Computed values

- CdO (Fm-3m), +2% biaxial strain in the (110) plane, other dimensions held: HSE (remark: doubtful) theoretical smallest valence-to-conduction band gap at the same k-point 1.960 eV [experiment: CdO (Fm-3m): smallest direct gap 2.29 eV (polycrystal, optical, degenerate n-type, annealed at 1000 C, Burstein shifted, photocurrent spectroscopy)]
- TiSnPtS6 (R3), at 2 GPa: HSE06+D3(BJ) theoretical smallest valence-to-conduction band gap at the same k-point 1.338 eV
- tetragonal BrCl$_{2}$RbSr (P4/mbm): evGW0@r2SCAN theoretical smallest valence-to-conduction band gap at the same k-point 7.574 eV
- cubic LiPbRhZr (110) (F$\bar{4}$3m), 9.2 Å slab: HSE theoretical smallest valence-to-conduction band gap at the same k-point 0.312 eV
- rhombohedral B$_{2}$CaO$_{6}$Ti (R$\bar{3}$c): HISS+SOC theoretical smallest valence-to-conduction band gap at the same k-point 5.986 eV, hole eff. mass (directional harmonic avg.) 2.186 m₀
- monoclinic GeSi$_{2}$ (P2/m): HSEsol theoretical smallest valence-to-conduction band gap at the same k-point 1.107 eV
- C3H6NSb (C2/c): LDA theoretical smallest valence-to-conduction band gap at the same k-point 3.572 eV
- monoclinic MgNa$_{4}$Se$_{6}$Si$_{2}$ (C2), -2% [100] uniaxial strain: HSE theoretical smallest valence-to-conduction band gap at the same k-point 3.782 eV, total energy per atom referenced to zero strain 1.966 meV per atom, longitudinal stress in uniaxial tension (+) or compression (−) -1.196 GPa [experiment: unstrained MgNa4Se6Si2 (C2): band gap 2.85 eV (UV-vis-NIR diffuse reflectance)]
- monoclinic BiOsSe (010) (P2$_{1}$/c), 16.0 Å slab: GGA-PBEsol (remark: doubtful: the gap is so narrow that the bands may be crossed or inverted) theoretical smallest valence-to-conduction band gap at the same k-point 0.151 eV
- trigonal As$_{2}$Be$_{2}$LiNa (P$\bar{3}$m1): HSE12s theoretical smallest valence-to-conduction band gap at the same k-point 2.514 eV
- monoclinic Ba$_{2}$GeO$_{2}$S$_{2}$ (P2$_{1}$/m): HSE theoretical smallest valence-to-conduction band gap at the same k-point 4.101 eV
- cubic zinc peroxide, +1% [110] uniaxial strain: HSE theoretical smallest valence-to-conduction band gap at the same k-point 4.508 eV, median optical transition energy 11.91 eV